Compound & Symmetry & System & Functional & Remark & Result & measured \\
\hline
Al2Zr2Se3S3 & Pm & - & rev-vdW-DF2 & doubtful: it includes the strain energy of another functional's geometry & heat of formation -1.17 eV per atom & - \\
YSi2 & P6/mmm & - & DFT (PBEsol) & - & lowest optical-branch frequency at the BZ center (negative for an imaginary mode) 137.3 1/cm & - \\
tetragonal Ga$_2$PdRh & P4/mmm, #123 & - & r2SCAN meta-GGA & - & imaginary part of the dielectric constant due to interband transitions at 0.5 eV 23; imaginary part of the dielectric constant due to interband transitions at 0.75 eV 18; imaginary part of the dielectric constant due to interband transitions at 1 eV 16; imaginary part of the dielectric constant due to interband transitions at 1.25 eV 16; imaginary part of the dielectric constant due to interband transitions at 1.5 eV 11; imaginary part of the dielectric constant due to interband transitions at 2 eV 10 & - \\
monoclinic Zn$_7$Pt$_4$Ca$_3$ & C2/m, #12 & - & r2SCAN meta-GGA & - & ρλ product 18.3 10⁻¹⁶ Ω m²; (ρλ)_min (best transport axis) 12.3 10⁻¹⁶ Ω m²; resistivity × electron MFP, worst axis 28.1 10⁻¹⁶ Ω m²; signed spin polarisation of the current (majority +, minority −) 0.00 % & - \\
Ti2MoRh & P4/mmm & - & r2SCAN meta-GGA & - & heat of formation -0.54 eV per atom & - \\
diamond-cubic Ge & - & Sn–Sn defect pair (Sn$_{\mathrm{Ge}}$–Sn$_{\mathrm{Ge}}$) & r2SCAN meta-GGA & - & complex binding energy (Sn$_{\mathrm{Ge}}$ (q = 0) + Sn$_{\mathrm{Ge}}$ (q = 0) -> (Sn$_{\mathrm{Ge}}$–Sn$_{\mathrm{Ge}}$) (q = 0), > 0 is attractive) -0.11 eV & - \\
cubic SnNi$_2$Gd & Fm$\bar{3}$m, #225 & (110) surface plane & r2SCAN meta-GGA & - & γ$_{surf}$ 0.95 J m-2 & - \\
NaCl-type TbSe & - & - & r²SCAN+rVV10 & 4f moments left out & net magnetization 0.00 μB per atom & - \\
orthorhombic Mo$_6$W$_3$VNb$_2$ & Immm, #71 & - & r2SCAN meta-GGA & - & bare conduction-electron plasma energy E$_p$ 6.82 eV; unscreened plasma energy (minimum over polarisation directions) 6.53 eV; energy of the lowest-lying plasmon 11.07 eV; LSPR quality factor −ε′/ε″ (λ = 633 nm) 0.09; α$_s$ (opaque sample) 34 %; luminous transmittance T$_{lum}$ for a 10 nm thin film 16 % & - \\
glassy SiO$_2$-Al$_2$O$_3$-GeO$_2$ (18.1 mol% GeO$_2$ and 13 mol% Al$_2$O$_3$, balance SiO$_2$) & - & - & r2SCAN meta-GGA & a learned potential made the glass & static relative permittivity ε$_r$ 4.891 & - \\
monoclinic SnAl$_3$Pt$_2$Ca$_2$ & Cm, #8 & - & r2SCAN meta-GGA & - & L* value 74; a* coordinate in CIELAB color space 0.00; b* value -1; metric chroma C*$_{ab}$ 1 & - \\
BaZrN2 & P4/nmm & - & HISS & - & theoretical E$_g$^dir 2.630 eV & smallest direct gap = 1.99 eV (298 K, diffuse reflectance) \\
LaY3Se6 & P21/m & - & r²SCAN+rVV10 & - & electron band mass 0.74 m_0 & - \\
orthorhombic URbCs$_2$Cl$_6$ & Pmmn, #59 & - & r²SCAN+U & - & splitting between the top valence band and the next same-spin band 0.00 eV & - \\
ThS2Br2 & P-1 & - & HSE06 hybrid DFT & - & theoretical energy gap 3.16 eV & - \\
monoclinic Au$_2$RhBa$_5$ & C2/c, #15 & - & r2SCAN meta-GGA & - & density of states at the Fermi level 0.70 per eV per atom & - \\